{"compound": "monoclinic SnH4", "space_group": "C2/c", "method": "r2SCAN+rVV10", "energy separation between the two highest valence bands [eV]": 0.14}
{"compound": "orthorhombic BeGeN2", "space_group": "Pna21", "system": "native nitrogen interstitial", "method": "r2SCAN with HSE06 band edges", "(+2/+1) double donor level above the valence band [eV]": 0.51, "(+2/+1) double donor level below the conduction band [eV]": 4.52, "(+1/0) donor level above the valence band [eV]": 1.90, "(+1/0) donor level below the conduction band [eV]": 3.12, "(0/-1) acceptor level above the valence band [eV]": 2.71, "(0/-1) acceptor level below the conduction band [eV]": 2.32}
{"compound": "triclinic BiCoVO5", "space_group": "P-1", "method": "r2SCAN+U", "11 component of the elastic stiffness tensor in Voigt notation [GPa]": 117, "12 component of the elastic stiffness tensor in Voigt notation [GPa]": 40.9, "13 component of the elastic stiffness tensor in Voigt notation [GPa]": 38.1, "22 component of the elastic stiffness tensor in Voigt notation [GPa]": 112, "23 component of the elastic stiffness tensor in Voigt notation [GPa]": 34.5, "33 component of the elastic stiffness tensor in Voigt notation [GPa]": 117}
{"compound": "Mg2HfIn3", "space_group": "Cmmm", "method": "r²SCAN", "11 component of the elastic stiffness tensor in Voigt notation [GPa]": 123, "12 component of the elastic stiffness tensor in Voigt notation [GPa]": 39.7, "13 component of the elastic stiffness tensor in Voigt notation [GPa]": 46.7, "22 component of the elastic stiffness tensor in Voigt notation [GPa]": 115, "23 component of the elastic stiffness tensor in Voigt notation [GPa]": 50.6, "33 component of the elastic stiffness tensor in Voigt notation [GPa]": 118}
{"compound": "Ru2MoGa", "space_group": "P4/mmm", "method": "r²SCAN", "ε_2 at 3 eV excluding the intraband (Drude) term": 30, "ε_2 at 5 eV excluding the intraband (Drude) term": 11}
{"compound": "ErNiAl2", "space_group": "Cmcm", "method": "r²SCAN", "minimum nickel–aluminum bond distance d_min [Å]": 2.44, "minimum erbium–nickel bond distance d_min [Å]": 2.78}
{"compound": "K2Pd3Tl", "space_group": "R-3m", "method": "r²SCAN", "V_zz at the K nucleus [×10²¹ V/m²]": 0.12, "EFG asymmetry parameter η at the K site": 0.00, "size of the K NMR quadrupolar coupling C_Q [MHz]": 0.182, "maximum potassium nuclear quadrupole resonance (NQR) frequency [MHz]": 0.091, "V_zz at the Pd nucleus [×10²¹ V/m²]": -8.04, "EFG asymmetry parameter η at the Pd site": 0.73}
{"compound": "ZrPdPt2", "space_group": "Cmcm", "method": "r²SCAN", "mass density [g/cm3]": 15.03, "energy relative to competing phases [meV/atom]": -20, "DOS at the Fermi level [per eV per atom]": 0.14}
{"compound": "CaPt8P2", "space_group": "C2/m", "method": "r²SCAN", "ε_2 at 0.5 eV excluding the intraband (Drude) term": 83, "ε_2 at 0.75 eV excluding the intraband (Drude) term": 52, "ε_2 at 1 eV excluding the intraband (Drude) term": 41, "ε_2 at 1.25 eV excluding the intraband (Drude) term": 33, "ε_2 at 1.5 eV excluding the intraband (Drude) term": 28, "ε_2 at 2 eV excluding the intraband (Drude) term": 19}
{"compound": "D03-type V3Ga", "method": "r²SCAN", "separation of the two highest valence bands in the VBM spin channel [eV]": 0.42}
{"compound": "orthorhombic Cu3Ti", "space_group": "Pmmn", "method": "PBEsol", "formation enthalpy [eV/atom]": -0.11}
{"compound": "calcium ferrite-type MgAl2O4", "space_group": "Pnma", "measured": "MgAl2O4 (cubic spinel, Fd-3m): highest zone-centre phonon = 768 cm⁻¹ (single crystal, confocal Raman)", "method": "r²SCAN", "remark": "without LO-TO splitting", "maximum zone-center phonon frequency (no LO-TO splitting) [1/cm]": 862}
{"compound": "Chevrel-phase MgMo3Se4", "space_group": "P-1", "method": "r²SCAN", "effective electron mass along a direction 13° from [010] [m0]": 0.77, "electron effective mass at 22° from the c axis [m0]": 1.6, "conduction-band effective mass 25° off the bc-plane normal [m0]": 3.9}
{"compound": "tetragonal Zn6InGa2", "space_group": "P4/mmm", "method": "r²SCAN", "reflectivity at 450 nm [%]": 80, "reflectivity at 550 nm [%]": 81, "reflectivity at 633 nm [%]": 83, "reflectivity at 650 nm [%]": 84}
{"compound": "monoclinic RbVP2O7", "space_group": "P21/c", "method": "HSE06", "largest absolute integrated magnetization in any V atomic sphere [μ_B]": 1.54}
{"compound": "cubic Ta4CN3", "space_group": "Pm-3m", "method": "r²SCAN", "PDOS(E_F) of tantalum 5d orbitals per eV per atom of Ta": 0.60, "PDOS(E_F) of carbon 2p orbitals per eV per atom of C": 0.16, "PDOS(E_F) of nitrogen 2p orbitals per eV per atom of N": 0.13}